Ag₂PbMgCl₆ (R3) by r²SCAN with spin–orbit coupling -> r2SCAN gap with the coupling 2.96 eV
CaSiP₂ (I4̄2d) by r²SCAN with spin–orbit coupling -> r2SCAN gap with the coupling 1.64 eV
CsCaVS₄ (P2₁/m) by r²SCAN with spin–orbit coupling -> r2SCAN gap with the coupling 1.64 eV
HBO2 (P21/c) by r²SCAN with spin–orbit coupling -> r2SCAN gap with the coupling 7.28 eV
Na3GaBr4 (Cmmm) by r²SCAN with spin–orbit coupling -> r2SCAN gap with the coupling 3.53 eV
KPH₂Cl₈ (P1̄) by r²SCAN with spin–orbit coupling -> r2SCAN gap with the coupling 2.36 eV
BaAg₂SnSe₄ (I222) by r²SCAN with spin–orbit coupling -> r2SCAN gap with the coupling 0.42 eV [lab value: band gap = 1.42 eV (298 K, diffuse reflectance)]
C₆H₇BrN₂O₂ (Fdd2) by r²SCAN with spin–orbit coupling -> r2SCAN gap with the coupling 2.19 eV
KY(CO₃)₂ (C2/c) by r²SCAN with spin–orbit coupling -> r2SCAN gap with the coupling 4.89 eV
C6H16Ag2Cl4N2 (P21/c) by r²SCAN with spin–orbit coupling -> r2SCAN gap with the coupling 3.43 eV
Sr2ZnP2 (Ibam) by r²SCAN with spin–orbit coupling -> r2SCAN gap with the coupling 1.02 eV
RaSrMgP2 (Cmc21) by r²SCAN with spin–orbit coupling -> r2SCAN gap with the coupling 1.29 eV
C₄H₃N₃O (Pna2₁) by r²SCAN with spin–orbit coupling -> r2SCAN gap with the coupling 3.56 eV
NaHIBr (Cm) by r²SCAN with spin–orbit coupling -> r2SCAN gap with the coupling 3.94 eV
AsP₃ (Pm) by r²SCAN with spin–orbit coupling -> r2SCAN gap with the coupling 0.19 eV
BaAgB₉O₁₅ (R3c) by r²SCAN with spin–orbit coupling -> r2SCAN gap with the coupling 4.30 eV
C₁₇H₁₅IO₂S (P1̄) by r²SCAN with spin–orbit coupling -> r2SCAN gap with the coupling 2.84 eV
Ba₂GaO₃F (P4/nmm) by r²SCAN with spin–orbit coupling -> r2SCAN gap with the coupling 2.76 eV
ZnGaF5 (Immm) by r²SCAN with spin–orbit coupling -> r2SCAN gap with the coupling 4.85 eV
K₂Na₂P₄O₁₂·2H₂O (P1̄) by r²SCAN with spin–orbit coupling -> r2SCAN gap with the coupling 6.18 eV
Cs₄Sb₂S₅ (Cm) by r²SCAN with spin–orbit coupling -> r2SCAN gap with the coupling 2.56 eV